First-principles data

At the r2SCAN meta-GGA level, eta-Nb3Cr3C shows an E above hull of 139 meV atom⁻¹, an E_coh of 5.45 eV atom⁻¹, a density of states at the Fermi level of 0.19 per eV per atom, a Sommerfeld parameter γ from the bare DOS at EF of 3.08 mJ/(mol K²) and a ρ_calc of 7.81 g/cc.

According to r2SCAN meta-GGA, Li4Yb(BO3)2 (#58) has an E above hull of 19 meV atom⁻¹, an E_coh of 5.50 eV atom⁻¹, a density of states at the Fermi level of 0.12 per eV per atom, a Sommerfeld parameter γ from the bare DOS at EF of 3.6 mJ/(mol K²), a ρ_calc of 4.06 g/cc and a formation energy with SOC of -2.588 eV atom⁻¹.

At the r2SCAN meta-GGA level, LaFeAsO (La-1111) (#129) shows a heat capacity at constant volume (50 K) of 23.6 J/(mol K), a heat capacity at constant volume (100 K) of 53.6 J/(mol K), a heat capacity at constant volume (200 K) of 80.8 J/(mol K), a heat capacity at constant volume (298 K) of 90.0 J/(mol K), a heat capacity at constant volume (600 K) of 97.2 J/(mol K) and a heat capacity at constant volume (1000 K) of 98.8 J/(mol K).

At the r2SCAN meta-GGA level, La4ZrN5 (#79) shows an E above hull of 19 meV atom⁻¹, an E_coh of 6.14 eV atom⁻¹, a density of states at the Fermi level of 0.21 per eV per atom, a Sommerfeld parameter γ from the bare DOS at EF of 4.9 mJ/(mol K²) and a ρ_calc of 6.91 g/cc.

At the PBEsol+DMFT level, CdIrRhAl (F-43m) shows a Sommerfeld coefficient of 3.032 mJ/(mol K²).

According to r²SCAN+U, Sr2Co(BO3)2 (#12) has a heat capacity at constant volume (50 K) of 31 J/(mol K), a heat capacity at constant volume (100 K) of 89 J/(mol K), a heat capacity at constant volume (200 K) of 154 J/(mol K), a heat capacity at constant volume (298 K) of 189 J/(mol K), a heat capacity at constant volume (600 K) of 239 J/(mol K) and a heat capacity at constant volume (1000 K) of 260 J/(mol K).

At the r2SCAN meta-GGA level, La3NiPt2In3 (#189) shows an E above hull of 0.0 meV atom⁻¹, an E_coh of 4.82 eV atom⁻¹, a density of states at the Fermi level of 0.91 per eV per atom, a Sommerfeld parameter γ from the bare DOS at EF of 19.17 mJ/(mol K²), a ρ_calc of 9.50 g/cc and a formation energy with SOC of -0.921 eV atom⁻¹.

According to PBEsol+DMFT, Sc2CoRu2Ir (#12) has a Sommerfeld coefficient of 21.762 mJ/(mol K²).

According to PBEsol+DMFT, NiSi2 (nickel disilicide) (#12) (at the lattice parameters of PtSi2) has a Sommerfeld coefficient of 2.424 mJ/(mol K²).

According to PBEsol+DMFT, LaMnSi (#129) (at the lattice parameters of LaMnGe) has a Sommerfeld coefficient of 39.12 mJ/(mol K²).

According to r²SCAN+rVV10, Rb2K2HgSb2 (#166) has a heat capacity at constant volume (50 K) of 116.9 J/(mol K), a heat capacity at constant volume (100 K) of 154.7 J/(mol K), a heat capacity at constant volume (200 K) of 168.7 J/(mol K), a heat capacity at constant volume (298 K) of 172.2 J/(mol K), a heat capacity at constant volume (600 K) of 174.3 J/(mol K) and a heat capacity at constant volume (1000 K) of 174.3 J/(mol K).

At the r2SCAN meta-GGA level, ZnIrSbO6 (#102) shows a heat capacity at constant volume (50 K) of 19.8 J/(mol K), a heat capacity at constant volume (100 K) of 63.0 J/(mol K), a heat capacity at constant volume (200 K) of 127.8 J/(mol K), a heat capacity at constant volume (298 K) of 165.6 J/(mol K), a heat capacity at constant volume (600 K) of 206.1 J/(mol K) and a heat capacity at constant volume (1000 K) of 217.8 J/(mol K).

At the r2SCAN meta-GGA level, Sc2O (#141) shows an E above hull of 0.0 meV atom⁻¹, an E_coh of 5.77 eV atom⁻¹, a density of states at the Fermi level of 0.50 per eV per atom, a Sommerfeld parameter γ from the bare DOS at EF of 3.57 mJ/(mol K²) and a ρ_calc of 3.78 g/cc.

At the PBEsol+DMFT level, TiCoCu (#107) (external pressure of 7.5 GPa) shows a Sommerfeld coefficient of 11.031 mJ/(mol K²).

At the r2SCAN meta-GGA level, AgPd3Se6 (#146) shows an E above hull of 96 meV atom⁻¹, an E_coh of 3.24 eV atom⁻¹, a density of states at the Fermi level of 0.46 per eV per atom, a Sommerfeld parameter γ from the bare DOS at EF of 10.8 mJ/(mol K²) and a ρ_calc of 7.11 g/cc.

At the r2SCAN meta-GGA level, Ag6Zn3Al (#11) shows an E above hull of 28 meV atom⁻¹, an E_coh of 2.55 eV atom⁻¹, a density of states at the Fermi level of 0.25 per eV per atom, a Sommerfeld parameter γ from the bare DOS at EF of 5.8 mJ/(mol K²) and a ρ_calc of 9.02 g/cc.

According to r2SCAN meta-GGA, Ag5ScSe4 (#12) has an E above hull of 63 meV atom⁻¹, an E_coh of 3.38 eV atom⁻¹, a density of states at the Fermi level of 0.04 per eV per atom, a Sommerfeld parameter γ from the bare DOS at EF of 1.0 mJ/(mol K²) and a ρ_calc of 7.04 g/cc.

According to DFT (PBEsol), InAsO4 (Cmmm) has a frequency of the lowest Γ-point optical mode (negative values denote imaginary frequencies) of 57.28 cm⁻¹, a mean coefficient of linear thermal expansion at T = 300 K of 5.473 10⁻⁶/K, a mode-averaged Grüneisen parameter at T = 300 K of 1.042, a constant-pressure heat capacity (Cp) at 300 K of 112.44 J/(mol K) and an entropy (298.15 K) of 112.92 J/(mol K). Measurements on InAsO4 (phase not stated) find a heat capacity of 119.32 J/(mol K) (298 K).

According to r2SCAN meta-GGA, A15 Ti3Pt has a vibrational contribution to the entropy at 50 K of 9.2 J/(mol K), a vibrational contribution to the entropy at 100 K of 37.6 J/(mol K), a vibrational contribution to the entropy at 200 K of 88.8 J/(mol K), a vibrational contribution to the entropy at 298 K of 124.8 J/(mol K), a vibrational contribution to the entropy at 600 K of 192.0 J/(mol K) and a vibrational contribution to the entropy at 1000 K of 242.4 J/(mol K).

At the r2SCAN meta-GGA level, Pd9Pt2Zn (#123) shows an E above hull of 13 meV atom⁻¹, an E_coh of 4.27 eV atom⁻¹, a density of states at the Fermi level of 1.24 per eV per atom, a Sommerfeld parameter γ from the bare DOS at EF of 35.2 mJ/(mol K²), a ρ_calc of 13.18 g/cc and a formation energy with SOC of -0.132 eV atom⁻¹.

At the r2SCAN meta-GGA level, NaPrTiO4 (P4/nmm) shows a vibrational contribution to the entropy at 50 K of 11.2 J/(mol K), a vibrational contribution to the entropy at 100 K of 43.4 J/(mol K), a vibrational contribution to the entropy at 200 K of 107.8 J/(mol K), a vibrational contribution to the entropy at 298 K of 158.9 J/(mol K), a vibrational contribution to the entropy at 600 K of 266.0 J/(mol K) and a vibrational contribution to the entropy at 1000 K of 352.1 J/(mol K).

According to PBEsol+DMFT, Ti3Zr (Cmmm) has a Sommerfeld coefficient of 20.448 mJ/(mol K²).

According to PBEsol+DMFT, Ni5AuIn2 (#139) has a Sommerfeld coefficient of 32.016 mJ/(mol K²).

According to r²SCAN, harmonic, perovskite barium zirconium sulfide (BaZrS3) (#62) (element: Ba) has an upper-to-lower edge frequency ratio of the lowest phonon band gap (r2SCAN, 1 if no gap) of 1.08, a r2SCAN zero-point vibrational energy of 31.9 meV atom⁻¹, an entropy of lattice vibrations at 298 K at the r2SCAN level of 174.5 J/(mol K), a r2SCAN Ba-projected mean phonon frequency ⟨ω⟩ of 74 cm⁻¹, an average force constant of the Ba atoms from the r2SCAN meta-GGA of 56 N/m and an RMS displacement of Ba along one axis at 0 K (r2SCAN) of 0.044 Å. When it is measured, the standard entropy is 173.4 J/(mol K) (powder, 298.15 K, low-temperature calorimetry).

At the PBEsol+DMFT level, the WMo2O6 (001) surface (#136) (12.1 Å thick layer) shows a Sommerfeld coefficient of 12.699 mJ/(mol K²).

At the PBEsol+DMFT level, VReCoPt (#10) shows a Sommerfeld coefficient of 10.728 mJ/(mol K²).

According to r2SCAN meta-GGA, Ba2MgPd2 (#12) has an E above hull of 32 meV atom⁻¹, an E_coh of 3.32 eV atom⁻¹, a density of states at the Fermi level of 0.49 per eV per atom, a Sommerfeld parameter γ from the bare DOS at EF of 5.70 mJ/(mol K²) and a ρ_calc of 5.82 g/cc.

According to PBEsol+DMFT, Ba2NiO3F (P4/nmm) has a Sommerfeld coefficient of 31.339 mJ/(mol K²).

At the r2SCAN meta-GGA level, La2TmCuS5 (#36) shows an E above hull of 4 meV atom⁻¹, a density of states at the Fermi level of 0.03 per eV per atom, a Sommerfeld parameter γ from the bare DOS at EF of 0.63 mJ/(mol K²) and a ρ_calc of 5.68 g/cc.

According to r²SCAN+rVV10, Zn2GaTe4 (I-42m) has an E above hull of 90 meV atom⁻¹, an E_coh of 2.71 eV atom⁻¹, a density of states at the Fermi level of 0.54 per eV per atom, a Sommerfeld parameter γ from the bare DOS at EF of 8.89 mJ/(mol K²), a ρ_calc of 5.77 g/cc and a formation energy with SOC of -0.363 eV atom⁻¹.

At the r2SCAN meta-GGA level, Nb2CrMn (#123) shows an E above hull of 102 meV atom⁻¹, an E_coh of 4.81 eV atom⁻¹, a density of states at the Fermi level of 0.46 per eV per atom, a Sommerfeld parameter γ from the bare DOS at EF of 4.32 mJ/(mol K²) and a ρ_calc of 8.35 g/cc.

At the r2SCAN meta-GGA level, PaTcIn (#12) shows an E above hull of 0.0 meV atom⁻¹, an E_coh of 5.39 eV atom⁻¹, a density of states at the Fermi level of 0.57 per eV per atom, a Sommerfeld parameter γ from the bare DOS at EF of 4.02 mJ/(mol K²), a ρ_calc of 11.12 g/cc and a formation energy with SOC of -0.371 eV atom⁻¹.